First-principles data

HfZr2TiO8 (P-1), (1-10) surface by r²SCAN -> surface energy per unit area 1.30 J m⁻²
CaGeO3 wollastonite (P-1), antisite Ge on the Ca sublattice (GeCa), Wyck. 2i, x/a = 0.26, y/b = 0.43, z/c = 0.71 by r2SCAN with HSE06 band edges (remark: further charges may be stable) -> trap level Et − Ev (2+/0) 2.65 eV, trap depth Ec − Et (2+/0) 2.78 eV
Ti2P2TeSe (Imm2), on the lattice of Zr2P2TeSe by PBEsol (remark: without LO-TO splitting) -> top zone-centre optical mode 373 1/cm
Na3UI2Br6 (C2/m) by r2SCAN+U -> main component Vzz of the EFG tensor at I 8.79 ×10²¹ V/m², EFG asymmetry parameter η at the I site 0.67, size of the I NMR quadrupolar coupling CQ 146 MHz, frequency of the uppermost I NQR line 40.9 MHz
Sb2O3 (Pccn) by r²SCAN -> volume 17.1 A^3/atom; vs lab value: volume 16.50 Å³/atom (diffraction)
BeCdSi2P4 (I-4) by PBEsol -> elastic modulus C13 66.07 GPa, elastic modulus C33 139.2 GPa, elastic modulus C44 66.55 GPa, isotropic Poisson ratio (VRH) 0.255, longitudinal wave speed cL in a polycrystal 6.882 km/s, S-wave velocity of the polycrystalline material 3.944 km/s
ZnInGaO4 (R3m), temp. 300 K by r²SCAN -> third-order force as a percentage of the second-order force for classical thermal displacements 16, percentage of the inverse lifetime of heat-carrying phonons due to four-phonon collisions 6, coherences' conductivity κC as a percentage of total lattice thermal conductivity 1
Bi2O2S (P-3m1) by r²SCAN -> lowest zone-centre optic mode frequency (negative when imaginary) 66.84 1/cm